Task: estimate the DFT (r2SCAN) result for BaMgSbH (P4/nmm).
Answer: magnetic moment per atom 0.00 Bohr magnetons per atom

Task: estimate the r2SCAN+rVV10 result for monoclinic Tl2ThSnTe4 (#12).
Answer: magnetic moment per atom 0.00 Bohr magnetons per atom

When PbTe (Fm-3m) is measured, a = 6.46 Å (cubic, 298 K) and the density is 8.16 g/cm³ (300 K).
Task: estimate the DFT (PBEsol) result for rock-salt lead(II) telluride (#225).
Answer: unit cell dimension a 6.428 Å, mass density 8.373 g/cm³ and mean nearest-neighbour (NN) spacing 3.214 Å

Task: estimate the DFT (r2SCAN) result for tetragonal LuCo4P3 (#123) (remark: the magnetic order is undecided).
Answer: magnetic moment per atom 0.04 Bohr magnetons per atom

Task: estimate the LDA result for HfN on nitride planes Al·Ga·Al·Ga·Al·Ga on GaN at +0% strain, In in channel plane 2 (remark: planes in order from the GaN).
Answer: 2DEG density 12.3 10¹²/cm², mean height of the potential barrier 0.904 eV, minimum nitride-plane buckling 0.55 Å, 2DEG depth 3.26 Å and sub-band splitting 0.865 eV

Experimentally, NaCrTe2 (P-3m1) has a saturation moment per atom of 0.65 μB (single crystal, in a saturating field, 2 K, SQUID magnetometry).
Task: estimate the DFT (r2SCAN) result for trigonal NaCrTe2 (#164) (remark: the magnetic order is undecided).
Answer: maximum atomic magnetic moment μ_max 3.22 Bohr magnetons, spontaneous magnetization 0.00 T and E(lowest non-FM order) − E(FM) -1 meV per magnetic atom

Q: What does DFT (r2SCAN) give for cubic GdTaPt6 (#225)?
A: The E_f is -0.85 eV per atom.

Task: estimate the DFT (r2SCAN) result for rhombohedral Rb2SrCr2O8 (#166).
Answer: mass density 3.93 g/cm³, E_hull (compound itself excluded from the hull) -2 meV/atom and atomization energy per atom 4.87 eV per atom

Task: estimate the HSE06@PBE result for antifluorite sodium telluride.
Answer: theoretical band gap 2.84 eV

Task: estimate the DFT (r2SCAN) result for HfO2: monoclinic HfO2 with 2 C and 1 N added, and 1 O removed, in charge state +1, structure cf6d2d.
Answer: energy referenced to the starting point -2.28 eV

Task: estimate the PW91 result for cubic lanthanum hexaboride (#221) (external pressure of 2.5 GPa).
Answer: theoretical band gap 0.00 eV

In experiments on TaC (Fm-3m) at ambient pressure, the volume is 11.04 Å³/atom (diffraction).
Task: estimate the CHGNet 0.3.0 (machine-learned potential) result for rock-salt tantalum monocarbide (#225) (external pressure of 12 GPa).
Answer: mean atomic volume 10.8 Å³/atom

Task: estimate the DFT (r2SCAN) result for YHf4Ga4As (Pmmn).
Answer: E_hull (compound itself excluded from the hull) 41 meV/atom and N(EF) 0.37 per eV per atom

Task: estimate the DFT (PBE) result for cubic AlB3N4 (#215) (strained +1.12% in shear between [110] and [001]).
Answer: theoretical smallest direct gap 3.524 eV

Q: What does DFT (r2SCAN) give for trigonal InGaSbP3 (#156)?
A: The E_f is -0.01 eV per atom.

In experiments on GeO2 (rutile, P42/mnm), the band gap is 4.68 eV (10 K, optical absorption).
Q: What does DFT (PBE) give for beta-quartz germanium oxide?
A: The theoretical band gap is 3.00 eV.